First-principles data

* rhombohedral Ba₂SrWO₆ (No. 148), (011̄2) slab, 2 O termination above SrW, from the bulk band edges: r2SCAN surface electron affinity 2.11 eV
* hexagonal NH₄In(HPO₃)₂ (No. 186), (101̄0) slab, O termination above HP (out of NH₂InP), 2 O, 2 H, NHIn (out of NH₂InP), O, 2 O, H and H₂P₂, from the bulk band edges: r²SCAN+rVV10 surface electron affinity 3.72 eV
* orthorhombic K₂Ag₂GeSe₄ (No. 70), (010) slab, 10.2 Å thick film: LDA surface electron affinity 3.96 eV
* orthorhombic BaNd₂NiO₅ (No. 71), (010) slab, 2 O termination above BaNd₂NiO, from the bulk band edges: HSE06 (remark: 4f levels left out) surface electron affinity 2.53 eV
* LaCuO3 (P21/c), (001) surface, 12.5 Å film: r²SCAN+D4 surface electron affinity 3.68 eV
* rhombohedral zinc monoxide (No. 160), (112̄0) slab, 6.4 Å thick film: r2SCAN surface electron affinity 4.34 eV; vs lab value: ZnO (P63mc): surface electron affinity = 4.38 eV ((11-20) face)
* orthorhombic La₂SnO₂S₃ (No. 62), (010) slab, half a plane of SnS termination above S, from the bulk band edges: HSE06 surface electron affinity 3.50 eV
* Zn3BeS4 (I-42m), (001) surface, ending in half a plane of Zn over 2 S, from the bulk band edges: HSE06 surface electron affinity 2.17 eV
* rhombohedral MgNiO₃ (No. 148), (0001) slab, Mg termination above 3 O, from the bulk band edges: HSE06 surface electron affinity 6.21 eV
* tetragonal Ti₂Pt₂GaBi (No. 122), (101) slab, TiBi termination above Pt, from the bulk band edges: r2SCAN surface electron affinity 3.52 eV
* tetragonal CaAg₂GeS₄ (No. 121), (100) slab, 2 S termination above CaAg₂Ge, from the bulk band edges: HSE06 surface electron affinity 4.38 eV
* orthorhombic Cu₂CdSiTe₂Se₂ (No. 42), (010) slab, half a plane of Cu termination above Te, from the bulk band edges: r²SCAN+rVV10 surface electron affinity 4.52 eV